| Formula | Space group | Theory | Result | measured |
|---|---|---|---|---|
| La6Sb5S | C2/m, #12 | r2SCAN+rVV10 | G 35.0 GPa; Young's modulus E 88.0 GPa; Poisson's coefficient ν 0.26; volumetric mass density 6.14 g/cm³; bulk modulus B 60.5 GPa; elastic anisotropy index Aᵁ 1.4 | - |
| Sr2MnRh3As4 | P-4m2 | r2SCAN meta-GGA | G 37.7 GPa; Young's modulus E 100 GPa; Poisson's coefficient ν 0.33; volumetric mass density 7.25 g/cm³; bulk modulus B 100 GPa; elastic anisotropy index Aᵁ 0.45 | - |
| CaNi2(PO4)2 | C2/c | r2SCAN+U | G 33.1 GPa; Young's modulus E 87.5 GPa; Poisson's coefficient ν 0.32; volumetric mass density 3.77 g/cm³; bulk modulus B 75.7 GPa; elastic anisotropy index Aᵁ 1.4 | - |
| La2NiN3 | Immm, #71 | r2SCAN meta-GGA | G 83 GPa; Young's modulus E 211 GPa | - |
| Ti6CuZn5 | Cmmm, #65 | r2SCAN meta-GGA | G 54.4 GPa; Young's modulus E 142 GPa; Poisson's coefficient ν 0.30; volumetric mass density 6.15 g/cm³; bulk modulus B 119 GPa; elastic anisotropy index Aᵁ 4.3 | - |
| Ni2Pt | Cmcm | r2SCAN meta-GGA | G 92.2 GPa; Young's modulus E 244 GPa; Poisson's coefficient ν 0.32; volumetric mass density 14.1 g/cm³; bulk modulus B 229 GPa; elastic anisotropy index Aᵁ 0.51 | - |
| quartz (silicon(IV) oxide) | P3221, #154 | r2SCAN meta-GGA | G 44 GPa; Young's modulus E 96 GPa | shear modulus 45 GPa (quartz, isotropic polycrystalline average), Young's modulus 95.6 GPa (single crystal, Hill average of measured single-crystal constants) |
| PdRh2S4 | Fd-3m, #227 | r2SCAN meta-GGA | G 17.0 GPa; Young's modulus E 48.9 GPa; Poisson's coefficient ν 0.44; volumetric mass density 6.02 g/cm³; bulk modulus B 127 GPa; elastic anisotropy index Aᵁ 3.3 | - |
| Cu2HgGeTe3S | Cm, #8 | r2SCAN+rVV10 | G 23 GPa; Young's modulus E 61 GPa | - |
| Ba3Sr4O7 | R-3m | r2SCAN meta-GGA | G 48 GPa; Young's modulus E 121 GPa | - |
| chalcopyrite magnesium silicon arsenide | I-42d, #122 | r2SCAN+rVV10 | G 32 GPa; Young's modulus E 82 GPa | - |
| C13H14Cl2CoN2 | P21/m, #11 | r2SCAN+rVV10 | G 3.2 GPa; Young's modulus E 8.8 GPa; Poisson's coefficient ν 0.38; volumetric mass density 1.66 g/cm³; bulk modulus B 11.9 GPa; elastic anisotropy index Aᵁ 3.7 | - |
| BaCuO2 (barium cuprate) | Cmcm, #63 | r2SCAN meta-GGA | G 36.5 GPa; Young's modulus E 96.3 GPa; Poisson's coefficient ν 0.32; volumetric mass density 5.87 g/cm³; bulk modulus B 83.5 GPa; elastic anisotropy index Aᵁ 0.97 | BaCuO2 (Im-3m): bulk modulus 114 GPa |
| Ca3Zn2Al7 | R-3m, #166 | r2SCAN meta-GGA | G 46.9 GPa; Young's modulus E 114 GPa; Poisson's coefficient ν 0.21; volumetric mass density 3.08 g/cm³; bulk modulus B 65.6 GPa; elastic anisotropy index Aᵁ 0.04 | - |
| Zr2TaB6 | P6/mmm | r2SCAN meta-GGA | G 227 GPa; Young's modulus E 530 GPa; Poisson's coefficient ν 0.17; volumetric mass density 8.03 g/cm³; bulk modulus B 265 GPa; elastic anisotropy index Aᵁ 0.23 | - |
| Sr2ThIr8PbGe6Si2 | P4/mmm, #123 | r2SCAN meta-GGA | G 76 GPa; Young's modulus E 190 GPa | - |